Calculated properties

Within r²SCAN, PdCa (space group Pnma) is found to have an incompressibility of 53 GPa.

Within r2SCAN+rVV10, mercury selenide (HgSe) (space group Pnma) is found to have an incompressibility of 25 GPa. Experimentally, HgSe (F-43m) has a bulk modulus of 50 GPa.

MoWTi₂C₃ (space group Cm) was studied in r²SCAN, where its incompressibility equals 249 GPa.

WSnNaCs₄O₃F₉ (space group P2₁/m) was studied in r²SCAN, where its incompressibility equals 28 GPa.

Gd₂Ba₆Te₃O₁₈ (space group P-3) was studied in r²SCAN, where its incompressibility equals 98 GPa.

K2C4O2S2·2H2O (space group P21/c) was studied in r2SCAN+rVV10, where its incompressibility equals 18 GPa.

Mg14CoAlO16 (space group Pmmm) was studied in r2SCAN+U, where its incompressibility equals 169 GPa.

Within HSE06, AgPt5 (space group C2/m) is found to have an incompressibility of 232 GPa.

TaAgCu4 (space group F-43m) (on the lattice of TaRhCu4) was studied in PBEsol, where its incompressibility equals 230 GPa.

MgYLa₂ (space group I4/mmm) was studied in r²SCAN, where its incompressibility equals 31 GPa.

MnCoP2 (space group Pmc21) was studied in r²SCAN, where its incompressibility equals 164 GPa.

nickel orthovanadate (Ni₃V₂O₈) (space group Cmce) was studied in MS2, where its incompressibility equals 144 GPa. Measurements on it find a bulk modulus of 139 GPa (kagome staircase, orthorhombic, 298 K, third-order Birch-Murnaghan fit, hydrostatic data up to 7.6 GPa, synchrotron powder XRD).

Within r²SCAN, RbSi₂P₃ (space group C2/c) is found to have an incompressibility of 45 GPa.

Sn₃La₆O₂ (space group I4/mmm) was studied in PBEsol, where its incompressibility equals 64 GPa.

Within r²SCAN, Zn₆ZrMg (space group Amm2) is found to have an incompressibility of 90 GPa.

monoclinic WCaSr₂O₆ was studied in r²SCAN, where its incompressibility equals 127 GPa.

Within r2SCAN+rVV10, AlInSrTe₄ (space group P4/nbm) is found to have an incompressibility of 27 GPa.

Rh2Al2Sn (space group P-3m1) was studied in HSE06, where its incompressibility equals 160 GPa.

Within PBEsol, InSc₂Mg (space group Pmmm) is found to have an incompressibility of 62 GPa.

Within MACE-MPA-0 (machine-learned potential), Co₃MoSi₄ (space group R3) is found to have an incompressibility of 204 GPa.

Nb₇Cu₃O₁₉ (space group P2₁) was studied in r2SCAN+U, where its incompressibility equals 162 GPa.

Within r²SCAN, Ga₃Ru₈Fe₄Ge (space group R-3m) is found to have an incompressibility of 239 GPa.

Tc₃K₂S₆ (space group C2/c) was studied in r²SCAN, where its incompressibility equals 38 GPa.

Within r²SCAN, BaCu2F6 (space group P21/m) is found to have an incompressibility of 50 GPa.